First-principles data

Compound; Symmetry; Theory; Result; observed
Hf2MoSn; P4/mmm; r2SCAN; "mean net atomic charge of Hf from Bader analysis 1.08 e; mean net atomic charge of Mo from Bader analysis -1.03 e; mean net atomic charge of Sn from Bader analysis -1.12 e"; -
Bi2Te3-type diindium tritelluride; #166; r²SCAN+rVV10; volume 30.9 Å^3/atom; In2Te3 (F-43m): volume 35.18 Å³/atom (diffraction)
tetragonal ThSiS4; #141; HSE06; "theoretical smallest direct gap 2.74 eV; theoretical energy gap including spin-orbit interaction 2.59 eV"; -
Pd2Si (10-10)/AlAs (110) stack; -; r²SCAN+rVV10; shortest distance across the interface 2.39 Å; -